Computed values

[PBEsol+DMFT at 600 K, paramagnetic] cubic perovskite SrRhO3, double counting: following, kelvin: 600: paramagnet's gap by DMFT = 0.0 eV, mass enhancement by DMFT = 1.6, electronic heat capacity coefficient γ by DMFT, per formula unit = 18.3 mJ/(mol K²), paramagnet's largest lasting local moment along one axis by DMFT = 0.4 μB, largest instantaneous local moment along one axis by DMFT = 1.37 μB
[hybrid DFT (HSE06)] delafossite CuGaO2, biaxially strained by +2% in the (0001) plane: theoretical smallest direct gap = 3.690 eV [lab value: unstrained CuGaO2 (Pna21): band gap 1.47 eV (powder, diffuse reflectance absorption edge)]